Laboratory data

According to lab measurements, CdS (P63mc, along c) has a static permittivity of 8.73.
According to lab measurements, Li2GeO3 (Cmc21, powder) has a static permittivity of 6.36.
According to lab measurements, LiF (Fm-3m) has a static permittivity of 8.9.